First-principles data

formula & space group & system & theory & volume [Å3/atom] & experiment \\
\hline
AgBi(SO$_{4}$)$_{2}$ & R$\bar{3}$ & - & r2SCAN & 13.0 & - \\
Cs$_{2}$KSrPb$_{2}$Po(CO$_{3}$)$_{2}$F$_{3}$ & P3m1 & - & r2SCAN & 21.0 & - \\
ω-Nb & - & - & GFN1-xTB (tight binding) & 19.8 & Nb (Im-3m): volume 17.98 Å³/atom (diffraction) \\
Y2Co2SnGeC & Cm & - & r2SCAN & 17.3 & - \\
ilmenite-type ZnGeO3 & R-3 & - & r2SCAN & 9.9 & - \\
CaIn2TiO6 & Ibca & - & r2SCAN & 12.7 & - \\
TaRhNi$_{4}$ & F$\bar{4}$3m & ε$_{biax}$ = -1.5% in the (001) plane & HSE06 & 11.7 & - \\
InGaN2 & Cm & - & r2SCAN & 13.4 & - \\
K$_{2}$Ni$_{2}$NpSe$_{4}$ & C2/m & - & r2SCAN & 25.0 & - \\
CaZrV$_{2}$O$_{7}$ & C2 & - & r2SCAN+U & 13.8 & - \\
SrMgGa$_{3}$ & I$\bar{4}$m2 & - & HSE12 & 22.2 & - \\
NaLiTcF$_{6}$ & P$\bar{3}$1c & - & r2SCAN & 12.6 & - \\